[DFT (r2SCAN)] AlScCu2O2Te2 in No. 99 (remark: without LO-TO splitting): highest optical phonon frequency at Γ = 569 1/cm
[DFT (r2SCAN)] Sr3Ga3TaSi2O14 in P321 (remark: without LO-TO splitting): highest optical phonon frequency at Γ = 999 1/cm
[r2SCAN+rVV10] Ti2PtS2Se4 in P3m1 (remark: without LO-TO splitting): highest optical phonon frequency at Γ = 347 1/cm
[EAM (force field)] Ta2FeCoNi4 in No. 65 (remark: without LO-TO splitting): highest optical phonon frequency at Γ = 300 1/cm
[r2SCAN+rVV10] Cs2Se3 in No. 36 (remark: without LO-TO splitting): highest optical phonon frequency at Γ = 252 1/cm
[r2SCAN+U] YFeIrO6 in No. 163 (remark: has imaginary modes; without LO-TO splitting): highest optical phonon frequency at Γ = 697 1/cm
[DFT (PBEsol)] NbPd6Ga in No. 123 (remark: without LO-TO splitting): highest optical phonon frequency at Γ = 227 1/cm
[DFT (r2SCAN)] SrAu2(SO4)4 in No. 70 (remark: without LO-TO splitting): highest optical phonon frequency at Γ = 1376 1/cm
[DFT (r2SCAN)] VAg3 in No. 221, using the VPd3 cell parameters (remark: without LO-TO splitting): highest optical phonon frequency at Γ = 266 1/cm
[rVV10] Ta2NbTiS8 in No. 25 (remark: without LO-TO splitting): highest optical phonon frequency at Γ = 381 1/cm
[PET-OMAD-S+D3(BJ) (machine-learned potential)] ordered In0.2Ga0.8P0.2As0.8 in No. 160, -0.75% (0001) biaxial strain (remark: without LO-TO splitting): highest optical phonon frequency at Γ = 362 1/cm
[DFT (r2SCAN)] CuPt-type In0.5Ga0.5P (remark: without LO-TO splitting): highest optical phonon frequency at Γ = 358 1/cm [experiment: In0.5Ga0.5P (alloy, F-43m): highest zone-centre phonon = 372 cm⁻¹ (infrared transmission)]
[MACE-MPA-0 (machine-learned potential)] Ga5N2As3 in R3m, at 6 GPa (remark: without LO-TO splitting): highest optical phonon frequency at Γ = 580 1/cm
[MACE-MPA-0 (machine-learned potential)] Hf6CO2 in No. 162 (remark: without LO-TO splitting): highest optical phonon frequency at Γ = 449 1/cm
[HISS] Ag4SnBi in No. 216 (remark: without LO-TO splitting): highest optical phonon frequency at Γ = 208 1/cm
[DFT (LDA)] Ir2Ni in No. 164, +2% strain applied along the [11-20] axis (remark: without LO-TO splitting): highest optical phonon frequency at Γ = 280 1/cm